When ordered Na0.25Li0.75MgSbO4 in I-42d, #122 is calculated with a hybrid's calculation of manganese's light (HSE06 ΔSCF on r2SCAN+U's structure, scaled to measurement), the Mn²⁺ photoluminescence (PL) energy is 1.42 eV.
When Mg2ZrO3 in P-4m2, #115 is calculated with r2SCAN meta-GGA, the calculated band-gap energy is 0.00 eV.
When C26H28CoN2O10 in P-1, #2 is calculated with r2SCAN+rVV10, the TCW is -0.64 K.
When C10H22N2O4Zn in C2/c, #15 is calculated with r2SCAN+rVV10, the nearest-neighbour H–C distance is 1.09 Å, the nearest-neighbour C–O distance is 1.24 Å, the nearest-neighbour N–C distance is 1.47 Å and the nearest-neighbour Zn–O distance is 1.97 Å.
When Ti4C3Sb in P63/mmc, #194 is calculated with r2SCAN meta-GGA, the CIELAB lightness L* is 74, the CIELAB a* (+ red, − green) is 3, the b* is 3 and the colour coordinate C* (CIELAB) is 4.
We ran r2SCAN meta-GGA on manganese(II) borohydride in I41/acd, #142 and found that its maximum sphere-projected spin moment is 3.97 μ_B, its mean spin splitting ⟨ΔEs⟩ of the filled bands (topmost 1 eV) is 0.011 eV, its avg. spin splitting (CBM to CBM + 1 eV) is 0.010 eV and its energy difference E_non-AM − EAM between the most stable non-altermagnetic and altermagnetic orders is 0.1 meV per magnetic atom.
When Y_Al in alpha-aluminum(III) oxide (in the growth regime where the defect forms most readily) is calculated with r2SCAN with HSE06 band edges, the defect formation energy of the +1 charge state for EF at the valence band edge is 1.77 eV, the defect formation energy of the 0 charge state for EF at the valence band edge is 2.97 eV, the defect formation energy of the -1 charge state for EF at the valence band edge is 11.57 eV and the defect formation energy of the -2 charge state for EF at the valence band edge is 19.80 eV.
We ran r2SCAN+rVV10 on SbTe5 in P2/m, #10 and found that its principal EFG component Vzz at the Sb site is 6.95 ×10²¹ V/m², its ηQ(Sb) is 0.58, its unsigned quadrupole coupling constant (QCC) of Sb is 91.3 MHz and its Sb NQR frequency ν_NQR (highest line) is 25.9 MHz.
We ran r2SCAN meta-GGA on Sc3Ni2In3 in P-62m, #189 and found that its compression modulus is 93 GPa.
When Ru2GaB2 in I4/mmm is calculated with r2SCAN meta-GGA, the Ru 4d projected DOS at the Fermi level (states/eV per Ru atom) is 0.74, the Ga 4s projected DOS at the Fermi level (states/eV per Ga atom) is 0.011, the Ga 4p projected DOS at the Fermi level (states/eV per Ga atom) is 0.10 and the B 2p projected DOS at the Fermi level (states/eV per B atom) is 0.11.
When YSeBr in Pmmn, #59 is calculated with r2SCAN+rVV10 shifted to the HSE06 gap, the static index of refraction (electronic only) is 2.21, the electronic part of the relative permittivity (εel) is 4.86, the index of refraction at 589 nm is 2.32, the long-wavelength Δn is 0.174, the optical anisotropy Δn (589 nm) is 0.239 and the Abbe number is 14.
We ran HSE06 + spin-orbit coupling on negative charge carriers (e⁻) in BeZnGe2As4 in I-4, #82 and found that its peak τ-scaled power factor σS²/τ at 300 K under the constraint abs(S) ≥ 100 μV K⁻¹ is 5.2 ×10¹⁰ W/(m K² s) and its peak τ-scaled power factor σS²/τ at 600 K under the constraint abs(S) ≥ 100 μV K⁻¹ is 52 ×10¹⁰ W/(m K² s).